Calculations on C$_{13}$H$_{16}$Br$_2$Zr (P$\bar{1}$, #2) with hybrid DFT (HSE06) yield a calculated E$_{gap}$ of 2.87 eV.
Calculations on Nb2O3 (R-3) with GW (G₀W₀@HSE06) yield a calculated E$_{gap}$ of 0.60 eV.
Calculations on ZrSn3S7Se (P3m1) (+3.38% shear strain between [11-20] and [1-100]) with r2SCAN50 yield a calculated E$_{gap}$ of 3.69 eV.
Calculations on intermetallic NbCu$_2$ (Fd$\bar{3}$m, #227) with DFT-LDA yield a calculated E$_{gap}$ of 0.00 eV.
With hybrid DFT (HSE06), we obtain for Na$_3$Sc$_2$AlO$_6$ (sodium scandium aluminum oxide) (C2/m, #12) a calculated E$_{gap}$ of 6.13 eV.
With r2SCAN+rVV10, we obtain for Hg(C$_5$H$_3$N$_6$)$_2$·2H$_2$O (P2$_1$/c, #14) a calculated E$_{gap}$ of 2.90 eV.
With M06-2X, we obtain for LiBa4CuC2O10 (I-42m) (+0.75% uniaxial strain along [100]) a calculated E$_{gap}$ of 6.14 eV.
With r2SCAN+rVV10, we obtain for Rb$_2$CuNbTe$_4$ (rubidium copper niobium telluride) (Fddd, #70) a calculated E$_{gap}$ of 0.82 eV.
With r2SCAN+rVV10, we obtain for VRb$_2$Te$_2$S (P$\bar{1}$, #2) a calculated E$_{gap}$ of 0.86 eV.
Calculations on intermetallic Pd$_3$Al$_2$Sn$_3$ (R$\bar{3}$m, #166) (in the unit cell of Pd$_3$In$_2$Sn$_3$) with SOGGA11 yield a calculated E$_{gap}$ of 0.00 eV.
With hybrid DFT (HSE06), we obtain for a statistically disordered mixed crystal of CdTeSe (74.3% Se) (F$\bar{4}$3m, #216) a calculated E$_{gap}$ of 1.43 eV.
Experimentally, GeSe0.5S0.5 (alloy, Pnma) has a band gap of 1.28 eV (optical absorption). With r2SCANh, we obtain for ordered GeSe$_{0.5}$S$_{0.5}$ (R3m, #160) a calculated E$_{gap}$ of 1.74 eV.
Calculations on C$_{12}$H$_8$ClFN$_4$O$_7$ (P$\bar{1}$, #2) with r2SCAN+rVV10 yield a calculated E$_{gap}$ of 2.03 eV.
With HISS, we obtain for Cd$_2$Zn$_4$Te$_5$Se (Cm, #8) a calculated E$_{gap}$ of 1.98 eV.
With DD-RSH-CAM, we obtain for InCuGeS$_4$ (I$\bar{4}$, #82) a calculated E$_{gap}$ of 2.99 eV.
With DFT (r2SCAN), we obtain for Al$_2$BeSiO$_6$ (I4$_1$/amd, #141) a calculated E$_{gap}$ of 6.71 eV.
Calculations on ReCdO$_4$F (C2/m, #12) with hybrid DFT (HSE06) yield a calculated E$_{gap}$ of 5.31 eV.
Calculations on Cm$_2$O$_3$ (P$\bar{3}$m1, #164) with hybrid DFT (HSE06) yield a calculated E$_{gap}$ of 4.31 eV.
With SG4, we obtain for Mo$_2$BSi (P6$_3$/mmc, #194) (in the unit cell of Mo$_2$BGe) a calculated E$_{gap}$ of 0.00 eV.
Calculations on Ga$_6$InP$_5$As$_2$ (R3m, #160) with TASK yield a calculated E$_{gap}$ of 1.34 eV.
With DFT (r2SCAN), we obtain for LiRhS$_4$ (lithium rhodium sulfide) (P2$_1$/c, #14) a calculated E$_{gap}$ of 0.00 eV.
Calculations on IrCo$_3$Te$_8$ (iridium cobalt telluride) (C2/m, #12) with HISS yield a calculated E$_{gap}$ of 0.00 eV.
With hybrid DFT (HSE06), we obtain for Ta$_2$FeSi$_2$ (tantalum iron silicide) (C2/m, #12) a calculated E$_{gap}$ of 0.00 eV.
With DD-RSH-CAM, we obtain for CsNaHgSe$_2$ (cesium sodium mercury selenide) (I$\bar{4}$m2, #119) a calculated E$_{gap}$ of 1.85 eV.
With DFT (r2SCAN), we obtain for intermetallic MgInGa (F$\bar{4}$3m, #216) a calculated E$_{gap}$ of 0.00 eV.
Calculations on GaTiF$_6$ (gallium titanium fluoride) (P$\bar{1}$, #2) with r2SCAN+U yield a calculated E$_{gap}$ of 1.96 eV.
With hybrid DFT (HSE06), we obtain for Y$_6$SnTe$_5$ (yttrium tin telluride) (C2/m, #12) a calculated E$_{gap}$ of 0.00 eV.
Calculations on YIn$_5$AlN$_7$ (yttrium indium aluminum nitride) (R3m, #160) (under biaxial strain of +1% in the (0001) plane) with GW (G₀W₀@PBEsol) yield a calculated E$_{gap}$ of 1.10 eV.
Calculations on W$_3$NiB$_3$ (tungsten nickel boride) (Cmcm, #63) with DFT (r2SCAN) yield a calculated E$_{gap}$ of 0.00 eV.
Calculations on ordered Sn$_{2.5}$Si$_{0.5}$C$_2$ (Cm, #8) with optB88-vdW yield a calculated E$_{gap}$ of 0.00 eV.
Calculations on Ba$_2$MgH$_6$ (barium magnesium hydride) (P$\bar{3}$m1, #164) with PBE0 yield a calculated E$_{gap}$ of 4.53 eV.
With hybrid DFT (HSE06), we obtain for ordered Hf$_{0.5}$Zr$_{0.5}$O$_2$ (Cmmm, #65) a calculated E$_{gap}$ of 5.30 eV.